DFT results

Calculations on Co4Pd3Ni3 (P3m1) (+1% uniaxial strain along [11-20]) with PBEsol+DMFT yield an electronic heat capacity coefficient γ of 227.6 mJ/(mol K²).

Calculations on Ni4SnBiSb2 (Pmm2, No. 25) (superlattice with 1/1 periodicity) with PBEsol+DMFT yield an electronic heat capacity coefficient γ of 12.360 mJ/(mol K²).

With r2SCAN+rVV10, we obtain for Rb2U2NpS6 (C2/m, No. 12) an energy above hull of 8 meV/atom, a cohesive energy of 5.21 eV/atom, a states at Fermi level of 0.14 per eV per atom, an unenhanced Sommerfeld coefficient of 3.6 mJ/(mol K²) and a density of 5.31 g/cm³.

With DFT-r2SCAN, we obtain for Ca2Pt3Sn (R-3m, No. 166) an energy above hull of 39 meV/atom, a cohesive energy of 5.05 eV/atom, a states at Fermi level of 0.46 per eV per atom, an unenhanced Sommerfeld coefficient of 6.54 mJ/(mol K²), a density of 10.89 g/cm³ and a formation energy with spin-orbit coupling of -0.944 eV/atom.

Calculations on Cu4AgAu3 (I4/mmm) with DFT-r2SCAN yield an energy above hull of 32 meV/atom, a cohesive energy of 3.61 eV/atom, a states at Fermi level of 0.28 per eV per atom, an unenhanced Sommerfeld coefficient of 5.36 mJ/(mol K²), a density of 13.65 g/cm³ and a formation energy with spin-orbit coupling of -0.034 eV/atom.

Calculations on La2IrGa3 (Fmmm, No. 69) with DFT-r2SCAN yield an energy above hull of 62 meV/atom, a cohesive energy of 4.69 eV/atom, a states at Fermi level of 0.66 per eV per atom, an unenhanced Sommerfeld coefficient of 9.30 mJ/(mol K²), a density of 8.08 g/cm³ and a formation energy with spin-orbit coupling of -0.773 eV/atom.

Calculations on BaB2O4 (R-3c) with DFT-r2SCAN yield a vibrational entropy (50 K) of 15.4 J/(mol K), a vibrational entropy (100 K) of 44.8 J/(mol K), a vibrational entropy (200 K) of 93.8 J/(mol K), a vibrational entropy (298 K) of 131.6 J/(mol K), a vibrational entropy (600 K) of 219.1 J/(mol K) and a vibrational entropy (1000 K) of 297.5 J/(mol K).

Calculations on cubic perovskite SrNiO3 with r2SCAN+U yield an isochoric heat capacity (50 K) of 21.5 J/(mol K), an isochoric heat capacity (100 K) of 58.0 J/(mol K), an isochoric heat capacity (200 K) of 94.5 J/(mol K), an isochoric heat capacity (298 K) of 108.5 J/(mol K), an isochoric heat capacity (600 K) of 120.5 J/(mol K) and an isochoric heat capacity (1000 K) of 123.0 J/(mol K).

With DFT-r2SCAN, we obtain for NbRuCu4 (F-43m, No. 216) an energy above hull of 74 meV/atom, a cohesive energy of 4.75 eV/atom, a states at Fermi level of 0.57 per eV per atom, an unenhanced Sommerfeld coefficient of 8.04 mJ/(mol K²) and a density of 9.83 g/cm³.

Calculations on AgCo4 (I4/m, No. 87) ((001) in-plane biaxial strain of +3%, no out-of-plane cell relaxation) with PBEsol+DMFT yield an electronic heat capacity coefficient γ of 141.15 mJ/(mol K²).

With r2SCAN+rVV10, we obtain for CsYbGeTe3 (Cmcm, No. 63) an energy above hull of 42 meV/atom, a cohesive energy of 3.45 eV/atom, a states at Fermi level of 0.79 per eV per atom, an unenhanced Sommerfeld coefficient of 11.22 mJ/(mol K²), a density of 5.60 g/cm³ and a formation energy with spin-orbit coupling of -1.014 eV/atom.

With PBEsol+DMFT, we obtain for CoAlRuCu (I4/mmm, No. 139) an electronic heat capacity coefficient γ of 27.904 mJ/(mol K²).

With DFT-r2SCAN, we obtain for Ag7Ga (Fm-3m, No. 225) an energy above hull of 11 meV/atom, a cohesive energy of 2.86 eV/atom, a states at Fermi level of 0.24 per eV per atom, an unenhanced Sommerfeld coefficient of 4.48 mJ/(mol K²) and a density of 10.04 g/cm³.

Calculations on non-crystalline Si:H (10 at.% H, 2.382 g/cm3) with r2SCAN+rVV10 (remark: a learned potential made the glass) yield a vibrational entropy at 300 K of 2.32 k_B per atom and a zero-point energy of 73.3 meV/atom.

Calculations on non-crystalline silicon zinc boron aluminum oxide (Zn/(Si+Zn+B+Al) = 0.18, B/(Si+Zn+B+Al) = 0.16, Al/(Si+Zn+B+Al) = 0.13) with r2SCAN+rVV10 (remark: a learned potential made the glass) yield a vibrational entropy at 300 K of 1.86 k_B per atom and a zero-point energy of 100 meV/atom.

Calculations on cryolite-type Na3VF6 with r2SCAN+U yield an isochoric heat capacity (50 K) of 43 J/(mol K), an isochoric heat capacity (100 K) of 112 J/(mol K), an isochoric heat capacity (200 K) of 187 J/(mol K), an isochoric heat capacity (298 K) of 216 J/(mol K), an isochoric heat capacity (600 K) of 240 J/(mol K) and an isochoric heat capacity (1000 K) of 246 J/(mol K).

With PBEsol+DMFT, we obtain for LaNi2P2 (I4/mmm, No. 139) an electronic heat capacity coefficient γ of 4.700 mJ/(mol K²). When it is measured, the Sommerfeld coefficient is 7.4 mJ/(mol K²) (at low temperatures, from the heat capacity, on a polycrystal).

With DFT-PBEsol, we obtain for MgRh2Ga (Fm-3m, No. 225) a lowest optical phonon at the zone centre (negative if imaginary) of 186.4 cm⁻¹, a mean linear thermal expansion coefficient at 300 K of 10.12 10⁻⁶/K, a mean Grüneisen parameter at 300 K of 1.922, a heat capacity at constant pressure at 300 K of 94.00 J/(mol K) and an entropy at 298.15 K of 117.04 J/(mol K).

Calculations on BaPd3Bi2 (C2/m, No. 12) with DFT-r2SCAN yield an energy above hull of 24 meV/atom, a cohesive energy of 3.72 eV/atom, a states at Fermi level of 0.49 per eV per atom, an unenhanced Sommerfeld coefficient of 6.90 mJ/(mol K²), a density of 9.99 g/cm³ and a formation energy with spin-orbit coupling of -0.535 eV/atom.

With DFT-r2SCAN, we obtain for Y2PdGa2 (P4/mbm, No. 127) an energy above hull of 77 meV/atom, a cohesive energy of 4.40 eV/atom, a states at Fermi level of 0.58 per eV per atom, an unenhanced Sommerfeld coefficient of 6.85 mJ/(mol K²) and a density of 6.70 g/cm³.

Calculations on non-crystalline tantalum hafnium titanium oxide (Hf/(Ta+Hf+Ti) = 0.11, Ti/(Ta+Hf+Ti) = 0.06) with r2SCAN+rVV10 (remark: a learned potential made the glass) yield a vibrational entropy at 300 K of 2.44 k_B per atom and a zero-point energy of 71.7 meV/atom.

Calculations on Bi-doped CoAl (Bi on 3/10 Al sites) with DFT-r2SCAN (remark: it fails the test of stability) yield a volume change on forming from the elements of -17.57 %, a heat of formation of -0.0142 eV/atom and an energy above competing phases of 0.3648 eV/atom.

Calculations on Sr2NiZnN (P4/mmm, No. 123) with PBEsol+DMFT yield an electronic heat capacity coefficient γ of 4.100 mJ/(mol K²).

With DFT-r2SCAN, we obtain for CrFeNi (I4mm, No. 107) an energy above hull of 214 meV/atom, a cohesive energy of 4.12 eV/atom, a states at Fermi level of 0.39 per eV per atom, an unenhanced Sommerfeld coefficient of 2.73 mJ/(mol K²) and a density of 7.76 g/cm³.